Simulation summary

formula  space group  case  functional  remark  result  expt.
Ba2Cu2Cd2S5  C2/m  -  HSE06  -  calculated bandgap energy 2.19 eV  band gap = 2.21 eV (UV-vis diffuse reflectance)
RhMnV<sub>2</sub>  P4/mmm  -  r2SCAN  -  mean Bader charge on vanadium atoms 0.85 e; mean Bader charge on manganese atoms -0.51 e; mean Bader charge on rhodium atoms -1.20 e  -
Sn<sub>8</sub>Ba<sub>13</sub>Si<sub>6</sub>As<sub>22</sub>  I-42m  v<sub>Si</sub> center, Wyckoff 4d, x = 0, y = 0.5, z = 0.25  r2SCAN+rVV10 with HSE06 band edges  further charges may be stable  zero-phonon line (ZPL) for electron capture at q = -1 0.72 eV  -
In<sub>2</sub>BP<sub>3</sub>  I-4m2  -0.5% (001) biaxial strain  PBEsol on HSE06 bands with spin–orbit coupling  -  isotropic average of the electron mobility at T = 300 K 163.1 cm² V⁻¹ s⁻¹; μ<sub>n</sub> (∥ strain plane, avg., 300 K) 202.2 cm² V⁻¹ s⁻¹; 300 K electron mobility, perpendicular to the plane of strain 84.98 cm² V⁻¹ s⁻¹; directionally averaged hole mobility at 300 K 283.6 cm² V⁻¹ s⁻¹; hole mobility at 300 K averaged over directions in the strained plane 283.1 cm² V⁻¹ s⁻¹; μ<sub>h</sub> (300 K, perpendicular to the strained plane) 284.7 cm² V⁻¹ s⁻¹  -
MgBa<sub>2</sub>AsP  Cmc2<sub>1</sub>  hole carriers  HSE06 with spin–orbit coupling  -  absolute Seebeck coefficient S(T = 600 K) at doping level N = 1e+18 cm⁻³ 608 μV/K; absolute Seebeck coefficient S(T = 600 K) at doping level N = 1e+19 cm⁻³ 412 μV/K; absolute Seebeck coefficient S(T = 600 K) at doping level N = 1e+20 cm⁻³ 234 μV/K; absolute Seebeck coefficient S(T = 600 K) at doping level N = 1e+21 cm⁻³ 97 μV/K  -
VMgTeO<sub>6</sub>  P-31c  -  r2SCAN  -  number of electrons in occupied 2p states per O atom 5.0; occupied O 2p band centre relative to the VBM -4.07 eV  -
La2ScRhO6  P21/c  -  r2SCAN  -  G 75.2 GPa; Young's modulus (Y) 198 GPa; Poisson's ratio (μ) 0.32; mass density 6.76 g cm⁻³; bulk modulus −V(∂P/∂V) 179 GPa; A<sub>U</sub> 0.57  -
cubic Laves phase Co<sub>2</sub>Lu  -  -  r2SCAN  -  magnetic moment per atom 0.73 μB per atom  -
Ir6Al2B  Fm-3m  -  r2SCAN  -  G 137 GPa; Young's modulus (Y) 356 GPa; Poisson's ratio (μ) 0.30; mass density 16.6 g cm⁻³; bulk modulus −V(∂P/∂V) 292 GPa; A<sub>U</sub> 0.04  -
YCeC<sub>2</sub>Cl<sub>2</sub>  Cm  -  r2SCAN+rVV10  -  formation energy per atom -1.50 eV/atom  -
Zn<sub>3</sub>MgSr<sub>2</sub>Ge<sub>4</sub>  P-4m2  -  r2SCAN  -  bare conduction-electron plasma energy E<sub>p</sub> 4.85 eV; lowest unscreened intraband plasma energy over electric-field directions 1.44 eV; ħω of the lowest plasmon 13.30 eV; solar absorptivity of the opaque material 46 %; luminous transmittance T<sub>lum</sub> for a 10 nm thin film 25 %; hyperbolic spectral bandwidth Δ(ħω) 0.53 eV  -
ZrYB<sub>4</sub>  Immm  -  r2SCAN  -  G 200 GPa; Young's modulus (Y) 451 GPa; Poisson's ratio (μ) 0.13; mass density 5.54 g cm⁻³; bulk modulus −V(∂P/∂V) 203 GPa; A<sub>U</sub> 0.08  -